Computed values

| compound | space group | lab value | method | remark | formation energy [eV atom⁻¹] |
|---|---|---|---|---|---|
| LaBiAl<sub>2</sub>O<sub>6</sub> | No. 146 | - | r2SCAN | - | -2.93 |
| C<sub>7</sub>H<sub>6</sub>Cl<sub>2</sub>OS | No. 19 | - | r2SCAN+rVV10 | - | -0.14 |
| KCaScCl<sub>6</sub> | No. 163 | - | r2SCAN+rVV10 | - | -2.58 |
| Sr<sub>2</sub>B | No. 139 | - | r2SCAN | - | -0.15 |
| Fe<sub>14</sub>(BF<sub>4</sub>)<sub>3</sub>F<sub>39</sub> | No. 146 | - | r2SCAN+U | - | -2.67 |
| TbAgSn | No. 186 | - | r2SCAN | - | -0.68 |
| Sc<sub>4</sub>IrAl | No. 216 | - | r2SCAN | - | -0.62 |
| SrHfF6 | R-3m | - | RPA@r2SCAN | - | -3.99 |
| Cs2Bi2PaS6 | C2/m | - | r2SCAN+rVV10 | - | -1.22 |
| ordered In<sub>0.5</sub>GaAl<sub>1.5</sub>As<sub>2</sub>Bi | No. 8 | - | HSE06 | - | -0.29 |
| Sc2Ni2Ge | Immm | - | r2SCAN | - | -0.66 |
| Nb<sub>2</sub>AuGa | No. 123 | - | r2SCAN | - | -0.27 |
| C<sub>2</sub>H<sub>14</sub>F<sub>4</sub>O<sub>5</sub>SZr | No. 2 | - | r2SCAN+D3(BJ) | doubtful: it includes the strain energy of another functional's geometry | -1.37 |
| TiWB | Fmmm | - | r2SCAN | - | -0.54 |
| Sr<sub>2</sub>MgAl<sub>3</sub> | No. 8 | - | BEEF-vdW | doubtful: it includes the strain energy of another functional's geometry | -0.19 |
| SiS2-type BeBr<sub>2</sub> | - | formation enthalpy -88.4 kcal/mol (298 K) | BEEF-vdW, with its ensemble's spread | - | -1.03 |
| Ca<sub>3</sub>Sn | No. 221 | - | r2SCAN | - | -0.52 |
| VMnFeAl | F-43m | - | r2SCAN | - | -0.25 |
| BaV<sub>6</sub>O<sub>16</sub> | No. 2 | - | r2SCAN+U | - | -2.45 |
| NaCl | - | formation enthalpy -411.3 kJ/mol (cubic, 298 K) | r2SCAN | - | -2.10 |
| HfTi<sub>3</sub>SiC<sub>2</sub> | No. 63 | - | LDA | doubtful: it includes the strain energy of another functional's geometry | -0.84 |
| NaPuO4 | P21/c | - | r2SCAN | - | -2.34 |
| Ti<sub>5</sub>Ge<sub>3</sub> | No. 193 | formation enthalpy -558 kJ/mol (by the third law with an estimated entropy, at 298 K, by Knudsen effusion mass spectrometry) | r2SCAN | - | -0.75 |
| BaHg<sub>6</sub> | No. 62 | - | r2SCAN | - | -0.34 |
| Ag<sub>2</sub>S<sub>3</sub> | No. 43 | - | MACE-MPA-0 (machine-learned potential) | - | 0.04 |
| KCuO | No. 139 | - | r2SCAN | - | -1.09 |
| LaRhTe | No. 156 | - | r2SCAN | - | -1.28 |
| Ta3Nb3Rh2 | R32 | - | r2SCAN | - | -0.34 |
| Mn<sub>16</sub>TiSi<sub>15</sub>O<sub>48</sub> | No. 1 | - | PBE0 | - | -2.57 |
| hexagonal MnPtGa | P63/mmc | - | BEEF-vdW, with its ensemble's spread | - | -0.48 |
| YCr3Ni2 | P6/mmm | - | PET-OMat-S (machine-learned potential) | - | 0.07 |
| BaZnCd | No. 12 | - | PET-OMat-S (machine-learned potential) | - | -0.26 |